rock-salt CZr
functional: PBEsol
mean linear thermal expansion coefficient at 300 K: 5.462 10⁻⁶/K
mean Grüneisen parameter at 300 K: 1.585
heat capacity at constant pressure at 300 K: 37.88 J/(mol K)
entropy at 298.15 K: 32.68 J/(mol K)
experimental value: linear thermal expansion coefficient 6.93 10⁻⁶/K (293 to 1273 K, push-rod dilatometry), heat capacity 37.899 J/(mol K) (single crystal, 298.15 K), standard entropy 33 J/(mol K) (cubic)

rock-salt CTa
functional: PBEsol
mean linear thermal expansion coefficient at 300 K: 5.168 10⁻⁶/K
mean Grüneisen parameter at 300 K: 1.925
heat capacity at constant pressure at 300 K: 37.16 J/(mol K)
entropy at 298.15 K: 40.64 J/(mol K)
experimental value: linear thermal expansion coefficient 6.3 10⁻⁶/K (B1 (NaCl), MC_x), heat capacity 8.76 cal/(mol K) (298.15 K, low-temperature calorimetry), standard entropy 10.1 cal/(mol K) (298 K)

CaCd4P4Sr (C2/m, monoclinic)
functional: PBEsol
mean linear thermal expansion coefficient at 300 K: 13.69 10⁻⁶/K
mean Grüneisen parameter at 300 K: 1.456
heat capacity at constant pressure at 300 K: 238.7 J/(mol K)
entropy at 298.15 K: 355.6 J/(mol K)

face-centered cubic Rh
functional: PET-OMAD-S (machine-learned potential)
mean linear thermal expansion coefficient at 300 K: 8.266 10⁻⁶/K
mean Grüneisen parameter at 300 K: 2.365
heat capacity at constant pressure at 300 K: 23.80 J/(mol K)
entropy at 298.15 K: 29.80 J/(mol K)
experimental value: linear thermal expansion coefficient 8.4 10⁻⁶/K (fcc), Grüneisen parameter 2.26 (at normal volume (V/V0 = 1)), heat capacity 5.98 cal/(mol K) (fcc, 298 K), standard entropy 31.5 J/(mol K) (298.15 K, evaluated compilation)

face-centered cubic Pt, at 2.5 GPa
functional: PET-OMAD-S (machine-learned potential)
mean linear thermal expansion coefficient at 300 K: 9.153 10⁻⁶/K
mean Grüneisen parameter at 300 K: 2.837
heat capacity at constant pressure at 300 K: 24.70 J/(mol K)
entropy at 298.15 K: 39.87 J/(mol K)
experimental value: Pt (Fm-3m) at ambient pressure: Grüneisen parameter 2.63; Pt (fcc, Fm-3m) at ambient pressure: linear thermal expansion coefficient 9 10⁻⁶/K (293 K), heat capacity 25.9 J/(mol K) (298 K), standard entropy 41.8 J/(mol K) (298 K)

Al6LiSc (Fm-3m, cubic)
functional: PET-OMAD-S (machine-learned potential)
mean linear thermal expansion coefficient at 300 K: 15.74 10⁻⁶/K
mean Grüneisen parameter at 300 K: 1.518
heat capacity at constant pressure at 300 K: 182.08 J/(mol K)
entropy at 298.15 K: 192.32 J/(mol K)

rock-salt HNa
functional: PBEsol
remark: doubtful
mean linear thermal expansion coefficient at 300 K: 34.75 10⁻⁶/K
mean Grüneisen parameter at 300 K: 1.221
heat capacity at constant pressure at 300 K: 35.56 J/(mol K)
entropy at 298.15 K: 37.98 J/(mol K)
experimental value: linear thermal expansion coefficient 64 10⁻⁶/K (300 to 673 K), heat capacity 36.4 J/(mol K) (298.15 K, evaluated compilation), standard entropy 40 J/(mol K) (298.15 K, evaluated compilation)

CSi7 (P3m1, trigonal)
functional: PET-OMAD-S (machine-learned potential)
remark: doubtful: differences from other cells or methods may come from unequal k-meshes, smearings or other settings
mean linear thermal expansion coefficient at 300 K: -0.645 10⁻⁶/K
mean Grüneisen parameter at 300 K: -0.103
entropy at 298.15 K: 162.56 J/(mol K)

SiGeO4 (I41md)
functional: PBEsol
mean linear thermal expansion coefficient at 300 K: 5.065 10⁻⁶/K
mean Grüneisen parameter at 300 K: 1.257
heat capacity at constant pressure at 300 K: 95.34 J/(mol K)
entropy at 298.15 K: 66.96 J/(mol K)

AlB3N4 (Cm, monoclinic)
functional: PET-OMAD-S (machine-learned potential)
mean linear thermal expansion coefficient at 300 K: 2.337 10⁻⁶/K
mean Grüneisen parameter at 300 K: 0.798
heat capacity at constant pressure at 300 K: 89.20 J/(mol K)
entropy at 298.15 K: 47.472 J/(mol K)

ordered Hf0.75Ti0.25 (Pm-3m, cubic)
functional: PBEsol
mean linear thermal expansion coefficient at 300 K: 8.016 10⁻⁶/K
mean Grüneisen parameter at 300 K: 1.264
heat capacity at constant pressure at 300 K: 25.69 J/(mol K)
entropy at 298.15 K: 45.14 J/(mol K)

Al4Ni3Pt (Im-3m, cubic)
functional: PBEsol
mean linear thermal expansion coefficient at 300 K: 12.40 10⁻⁶/K
mean Grüneisen parameter at 300 K: 2.195
heat capacity at constant pressure at 300 K: 187.28 J/(mol K)
entropy at 298.15 K: 231.44 J/(mol K)

pretulite (O4PSc)
functional: PET-OMAD-S (machine-learned potential)
mean linear thermal expansion coefficient at 300 K: 5.090 10⁻⁶/K
thermal expansion coefficient across the c axis at 300 K: 4.249 10⁻⁶/K
thermal expansion coefficient along the c axis at 300 K: 6.774 10⁻⁶/K
mean Grüneisen parameter at 300 K: 0.888
heat capacity at constant pressure at 300 K: 99.00 J/(mol K)
entropy at 298.15 K: 84.84 J/(mol K)
experimental value: linear thermal expansion coefficient 5.5 10⁻⁶/K (zircon, 293 to 1473 K, average over axes, high-temperature XRD), linear thermal expansion coefficient 8.4 10⁻⁶/K (zircon, along c, 293 to 1473 K, high-temperature XRD), heat capacity 93.05 J/(mol K) (298 K)

zinc-blende CdS (F-43m)
functional: PET-OMAD-S (machine-learned potential)
mean linear thermal expansion coefficient at 300 K: 3.477 10⁻⁶/K
mean Grüneisen parameter at 300 K: 0.405
heat capacity at constant pressure at 300 K: 46.42 J/(mol K)
entropy at 298.15 K: 73.10 J/(mol K)
experimental value: CdS (P63mc): linear thermal expansion coefficient 4.2 10⁻⁶/K (300 to 343 K), Grüneisen parameter 0.61 (298 K), heat capacity 47.6 J/(mol K) (300 K), standard entropy 69 J/(mol K) (298 K)

Cu3Au-type Au3Pd
functional: PBEsol
mean linear thermal expansion coefficient at 300 K: 12.68 10⁻⁶/K
mean Grüneisen parameter at 300 K: 2.780
heat capacity at constant pressure at 300 K: 101.36 J/(mol K)
entropy at 298.15 K: 173.16 J/(mol K)

rock-salt SnTe (Fm-3m, cubic), at 6 GPa
functional: PBE
mean linear thermal expansion coefficient at 300 K: 10.86 10⁻⁶/K
heat capacity at constant pressure at 300 K: 49.72 J/(mol K)
entropy at 298.15 K: 93.34 J/(mol K)
experimental value: SnTe (Fm-3m) at ambient pressure: heat capacity 12.422 cal/(mol K) (298 K), standard entropy 98.7 J/(mol K) (298 K); SnTe (cubic, Fm-3m) at ambient pressure: linear thermal expansion coefficient 21 10⁻⁶/K (270 K)

alpha-ClCs, at 1.5 GPa
functional: PET-OMAD-S (machine-learned potential)
mean linear thermal expansion coefficient at 300 K: 34.47 10⁻⁶/K
mean Grüneisen parameter at 300 K: 2.043
heat capacity at constant pressure at 300 K: 52.06 J/(mol K)
entropy at 298.15 K: 95.42 J/(mol K)
experimental value: ClCs (ClCs structure, Pm-3m) at ambient pressure: heat capacity 52.46 J/(mol K) (299 K); ClCs (ClCs type, Pm-3m) at ambient pressure: Grüneisen parameter 2.043 (286 K); ClCs (Pm-3m) at ambient pressure: linear thermal expansion coefficient 46.3 10⁻⁶/K (295 K), standard entropy 101.17 J/(mol K) (298 K)

CsCl-type RhY
functional: PET-OMAD-S (machine-learned potential)
mean linear thermal expansion coefficient at 300 K: 10.63 10⁻⁶/K
mean Grüneisen parameter at 300 K: 1.696
heat capacity at constant pressure at 300 K: 49.06 J/(mol K)
entropy at 298.15 K: 78.78 J/(mol K)

L12 AuCu3
functional: PBEsol
mean linear thermal expansion coefficient at 300 K: 13.64 10⁻⁶/K
mean Grüneisen parameter at 300 K: 2.244
heat capacity at constant pressure at 300 K: 98.60 J/(mol K)
entropy at 298.15 K: 143.08 J/(mol K)
experimental value: linear thermal expansion coefficient 15.9 10⁻⁶/K (Cu3Au I, ordered, 293 K), heat capacity 24.5 J/(mol K) for Cu0.75Au0.25 (298.15 K, isothermal calorimetry), standard entropy 37.15 J/(mol K) for Cu0.75Au0.25 (S(298.15 K) - S(0) from isothermal calorimetry)

fcc Pd
functional: PBEsol
mean linear thermal expansion coefficient at 300 K: 10.29 10⁻⁶/K
mean Grüneisen parameter at 300 K: 2.208
heat capacity at constant pressure at 300 K: 25.60 J/(mol K)
entropy at 298.15 K: 35.86 J/(mol K)
experimental value: linear thermal expansion coefficient 11.76 10⁻⁶/K (313 K, forged), Grüneisen parameter 2.26, heat capacity 26.3 J/(mol K) (273 to 373 K, mean over range), standard entropy 9.06 cal/(mol K) (fcc)

K2Te (Fm-3m)
functional: PBEsol
mean linear thermal expansion coefficient at 300 K: 27.46 10⁻⁶/K
mean Grüneisen parameter at 300 K: 1.282
heat capacity at constant pressure at 300 K: 75.93 J/(mol K)
entropy at 298.15 K: 144.51 J/(mol K)

diamond-cubic Ge
functional: PBEsol
mean linear thermal expansion coefficient at 300 K: 6.314 10⁻⁶/K
mean Grüneisen parameter at 300 K: 0.758
heat capacity at constant pressure at 300 K: 23.25 J/(mol K)
entropy at 298.15 K: 32.41 J/(mol K)
experimental value: linear thermal expansion coefficient 5.8 10⁻⁶/K (300 K), Grüneisen parameter 0.7 (single crystal, from expansion and compressibility), heat capacity 23.4 J/(mol K) (diamond, 298 K), standard entropy 31.19 J/(mol K) (298 K)

rock-salt AgBr (Fm-3m)
functional: PET-OMAD-S (machine-learned potential)
mean linear thermal expansion coefficient at 300 K: 27.15 10⁻⁶/K
mean Grüneisen parameter at 300 K: 2.299
heat capacity at constant pressure at 300 K: 52.00 J/(mol K)
entropy at 298.15 K: 105.86 J/(mol K)
experimental value: linear thermal expansion coefficient 35 10⁻⁶/K (cubic, 350 K), Grüneisen parameter 2.1 (from thermal expansion, compressibility and heat capacity), heat capacity 52.4 J/(mol K) (298 K), standard entropy 107.1 J/(mol K) (298.15 K)

lime (CaO)
functional: LDA
mean linear thermal expansion coefficient at 300 K: 10.58 10⁻⁶/K
mean Grüneisen parameter at 300 K: 1.552
heat capacity at constant pressure at 300 K: 42.20 J/(mol K)
entropy at 298.15 K: 38.34 J/(mol K)
experimental value: linear thermal expansion coefficient 12.6 10⁻⁶/K (294 to 811 K), Grüneisen parameter 1.35 (300 K), heat capacity 42.8 J/(mol K), standard entropy 9.5 cal/(mol K) (298 K, heat capacity measurements)

rock-salt PbSe
functional: PBEsol
mean linear thermal expansion coefficient at 300 K: 18.07 10⁻⁶/K
mean Grüneisen parameter at 300 K: 2.047
heat capacity at constant pressure at 300 K: 50.76 J/(mol K)
entropy at 298.15 K: 100.38 J/(mol K)
experimental value: linear thermal expansion coefficient 19.4 10⁻⁶/K (295 K), Grüneisen parameter 2 (powder, 298 K, thermodynamic), heat capacity 50 J/(mol K) (rock salt, ceramic, 295 K, PPMS calorimetry), standard entropy 97.9 J/(mol K) (clausthalite, 298 K)

rock-salt IRb
functional: PBEsol
mean linear thermal expansion coefficient at 300 K: 42.02 10⁻⁶/K
mean Grüneisen parameter at 300 K: 1.646
heat capacity at constant pressure at 300 K: 52.64 J/(mol K)
entropy at 298.15 K: 118.28 J/(mol K)
experimental value: linear thermal expansion coefficient 42 10⁻⁶/K (300 K), Grüneisen parameter 1.51 (NaCl structure, 298 K, thermal expansion data), heat capacity 53.2 J/(mol K) (298 K), standard entropy 118 J/(mol K) (cubic, 298 K)

YCu (Pm-3m)
functional: PBEsol
mean linear thermal expansion coefficient at 300 K: 12.80 10⁻⁶/K
mean Grüneisen parameter at 300 K: 1.460
heat capacity at constant pressure at 300 K: 50.34 J/(mol K)
entropy at 298.15 K: 86.04 J/(mol K)

Hf (Fm-3m)
functional: PET-OMAD-S (machine-learned potential)
mean linear thermal expansion coefficient at 300 K: 2.297 10⁻⁶/K
mean Grüneisen parameter at 300 K: 0.401
heat capacity at constant pressure at 300 K: 24.67 J/(mol K)
entropy at 298.15 K: 51.15 J/(mol K)
experimental value: Hf (P63/mmc): linear thermal expansion coefficient 6.01 10⁻⁶/K (273 to 373 K), Grüneisen parameter 0.98; Hf (hcp, P63/mmc): standard entropy 43.56 J/(mol K) (298.15 K); Hf (α, P63/mmc): heat capacity 25 J/(mol K) (300 K)

rock-salt CaTe (Fm-3m, cubic)
functional: PBEsol
mean linear thermal expansion coefficient at 300 K: 15.55 10⁻⁶/K
mean Grüneisen parameter at 300 K: 1.478
heat capacity at constant pressure at 300 K: 49.22 J/(mol K)
entropy at 298.15 K: 80.76 J/(mol K)
experimental value: standard entropy 80.8 J/(mol K) (298 K)

rock-salt ClLi
functional: PET-OMAD-S (machine-learned potential)
mean linear thermal expansion coefficient at 300 K: 46.29 10⁻⁶/K
mean Grüneisen parameter at 300 K: 2.059
heat capacity at constant pressure at 300 K: 49.90 J/(mol K)
entropy at 298.15 K: 58.22 J/(mol K)
experimental value: linear thermal expansion coefficient 44 10⁻⁶/K (rocksalt, 293 K), Grüneisen parameter 1.69 (NaCl structure, 298 K, thermal expansion data), heat capacity 48.1 J/(mol K) (300 K), standard entropy 59.3 J/(mol K) (cubic, 298 K)

w-BN (P63mc, hexagonal)
functional: PBEsol
mean linear thermal expansion coefficient at 300 K: 1.587 10⁻⁶/K
mean Grüneisen parameter at 300 K: 0.798
heat capacity at constant pressure at 300 K: 16.402 J/(mol K)
entropy at 298.15 K: 6.770 J/(mol K)
experimental value: linear thermal expansion coefficient 2.7 10⁻⁶/K (wurtzite, 296 K), heat capacity 16.51 J/(mol K) (w-BN (wurtzite), 300 K); BN (P63/mmc): standard entropy 15 J/(mol K) (298.15 K, evaluated compilation)

ordered Hf0.5Zr0.5N (P4/mmm, tetragonal)
functional: PBEsol
mean linear thermal expansion coefficient at 300 K: 6.118 10⁻⁶/K
mean Grüneisen parameter at 300 K: 1.807
heat capacity at constant pressure at 300 K: 40.04 J/(mol K)
entropy at 298.15 K: 40.86 J/(mol K)